Formula, Symmetry, System, Theory, Remark, Result, measured
Ti6Tl2O, I4/mmm, -, DFT-r2SCAN, -, magnetization M 0.00 μB per atom, -
ZrTi3Zn, Cmcm, -, DFT-r2SCAN, -, g(EF) 0.87 per eV per atom, -
Sn3Mg2Se2Te3, Immm, -, DFT-HSE06, -, calculated smallest valence-to-conduction band gap at the same k-point 0.743 eV, -
SnSb2Te4, R-3m, -, vdW-DF-cx, -, "monolayer ionization potential 4.924 eV; net magnetic moment per unit area of a freestanding monolayer 0 μB per nm²; calculated ΔE (lowest direct gap − fundamental gap, free-standing 1L) 0.11 eV; calculated band gap shift of the free-standing single layer relative to the bulk 0.61 eV", -
Y3Sc3IrGe2, Amm2, -, DFT-r2SCAN, -, Ge 4s orbital occupancy per atom 1.4; centroid of the occupied Ge 4s PDOS (EF = 0) -8.38 eV; Ge 4p orbital occupancy per atom 3.4; centroid of the occupied Ge 4p PDOS (EF = 0) -2.13 eV, -
beta-MoB, Cmcm, "+3.6% biaxial strain in the (100) plane, other dimensions held", HSEsol, -, lowest zone-centre optic mode frequency (negative when imaginary) 177.4 cm^-1, -
hexagonal close-packed titanium, -, "[11-20], [1-100] shear strain component = +4.5%", DFT (LDA), -, DOS within ~0.2 eV of EF 1.188 states/eV per atom; mean Fermi speed 2.680 10⁵ m/s; total energy per atom referenced to zero strain 4.168 meV/atom; shear stress τ 1.421 GPa, -
Ta4Al3, P6/mmm, -, DFT-r2SCAN, -, elastic shear modulus 97.9 GPa; Young's modulus E 249 GPa; Poisson's ratio ν 0.27; mass density 11.5 g/cm3; bulk modulus 183 GPa; universal anisotropy factor AU 0.21, -
Bi2IrO6, Pc, -, DFT-HSE06, -, calculated VBM–CBM gap 0.63 eV, -
ScZr2Ni4Ge2Si2, Immm, -, DFT-r2SCAN, -, elastic constant C44 100 GPa; elastic constant C55 96.8 GPa; elastic constant C66 117 GPa, -
Gd2Ti2O5Te2, I4/mmm, -, DFT-r2SCAN, -, compression modulus 42 GPa, -
K (potassium), Cmcm, -, DFT-r2SCAN, -, "plasma frequency ωp 4.28 eV; Fermi velocity vF (rms) 8.56 ×10⁵ m/s; ρ0λ product 23.0 ×10⁻¹⁶ Ω m²; ħω_p,min 4.27 eV; maximum Drude plasma frequency 4.29 eV; ρλ along the most favorable axis 22.8 ×10⁻¹⁶ Ω m²", "K (Im-3m): plasma energy 3.94 eV (from optical plasma edge, core polarisation neglected)"
IrC, P6_3/mmc, -, MACE-MPA-0 (machine-learned potential), -, lowest zone-centre optic mode frequency (negative when imaginary) -788.6 cm^-1, -
NaLi2SbCl6, R3, -, r2SCAN shifted to the HSE06 gap, -, long-wavelength index of refraction 1.90; high-frequency dielectric constant 3.60; index of refraction at 589 nm 1.96; long-wavelength Δn 0.036; Δn(589 nm) 0.043; Abbe's number 19, -
Fe6PtPdNi2, P4mm, "-4.5% biaxial strain in the (001) plane, other dimensions held", HISS, -, highest spin moment of any atom 3.282 μB, -
K2HgSiSe4, I-42m, +2.4% axial strain in the [001] direction, DFT-r2SCAN, -, lowest zone-centre optic mode frequency (negative when imaginary) 33.02 cm^-1; average high-frequency dielectric constant 5.211; mean long-wavelength refractive index 2.283; birefringence (ne − no) 0.480, -
orthorhombic Al2TiO5(010)/trigonal Te(10-10) heterojunction, -, -, r2SCAN+rVV10 with HSE06 band edges, -, valence-band offset (Al2TiO5 minus Te) -4.16 eV; conduction-band offset (Al2TiO5 minus Te) 0.15 eV, -
Ga2SeS2, Cc, T = 300 K, DFT-r2SCAN, -, a-axis lattice thermal conductivity of a single 100 nm grain 3.2 W m-1 K-1; lattice thermal conductivity κL of an individual 100 nm crystallite along the b axis 2.9 W m-1 K-1; phonon thermal conductivity in the c direction inside one 100 nm grain 4.5 W m-1 K-1, -
ZnPd(NH3)4(C2O4)2·4H2O, I222, -, r2SCAN+rVV10, -, Zn quadrupolar coupling constant CQ (absolute value) 8.93 MHz; highest pure quadrupole resonance frequency of zinc 2.67 MHz; Vzz(C) 3.72 ×10²¹ V/m²; C quadrupolar asymmetry parameter ηQ 0.31, -
K2PtBr4 (potassium tetrabromoplatinate(II)), P4/mmm, -, Boltzmann equation in r2SCAN, -, average frequency-normalised phonon broadening at room temperature at the r2SCAN level 8.9 %, -
Ni3Si, Pmmn, -, DFT-r2SCAN, -, lightness in the CIE L*a*b* color space 81; CIELAB a* 0.00; b* value 5; C* (CIELAB color) 5, -
TlC6OF5, P-1, -, r2SCAN+rVV10, -, elastic constant C44 9.3 GPa; elastic constant C55 9.4 GPa; elastic constant C66 8.5 GPa; elastic constant C14 2.0 GPa; elastic constant C15 0.6 GPa; elastic constant C16 1.6 GPa, -
ZnPo, F-43m, -, HSE06+D3, -, atomic volume 30.4 Å³ per atom, volume 31.39 Å³/atom (diffraction)
ZrC/CdTe(001), -, -, r2SCAN with HSE06 band edges, this method failed a lab check: a barrier's change between two contacts on one III–V crystal; this method failed a lab check: a barrier's change between two nitrides or other such compounds on Si or Ge, electron injection barrier 0.04 eV; hole injection barrier 1.21 eV, -
ScSi2NbO8, I-4, "neutral fluorine at an interstitial site, simulation box of 48 atoms", DFT-PBEsol, -, net μ_spin per cell 1 μB; highest spin moment of any atom 0.392 μB, -
TaRh5, Cmmm, -, DFT-HSE06, -, compression modulus 285 GPa, -
YAsS4, P-1, "sheet, 1 layer", HSE06+D3, -, calculated VBM–CBM gap 2.86 eV, -
CaCuRhF6, P4_2nm, -, DFT-r2SCAN, -, elastic shear modulus 19.3 GPa; Young's modulus E 54.1 GPa; Poisson's ratio ν 0.40; mass density 4.41 g/cm3; bulk modulus 85.8 GPa; universal anisotropy factor AU 2.3, -
Y2ScCu, Pnma, -, DFT-r2SCAN, -, bare intraband plasma frequency ħω_p 1.20 eV; minimum unscreened plasma energy over polarizations 1.06 eV; lowest-energy plasmon 12.25 eV; plasmonic quality factor −ε1/ε2 at 633 nm 0.10; solar absorptivity of the opaque material 43 %; daylight transmittance of a 10 nm film 26 %, -
BaIn4Te7, Pmn2_1, -, r2SCAN+rVV10, -, atomic volume 37.2 Å³ per atom, -
MgPt6Al, P4/mmm, -, DFT-r2SCAN, -, volume-normalized absorption cross section of a small nanosphere in water (400–700 nm) 11 μm²/μm³; volume-normalized absorption cross section of a small nanosphere in water (700–1350 nm) 4.7 μm²/μm³, -
V2OF7, Cm, -, r2SCAN+U+rVV10, -, elastic constant C11 16.1 GPa; elastic constant C12 5.7 GPa; elastic constant C13 5.0 GPa; elastic constant C22 34.0 GPa; elastic constant C23 4.7 GPa; elastic constant C33 12.1 GPa, -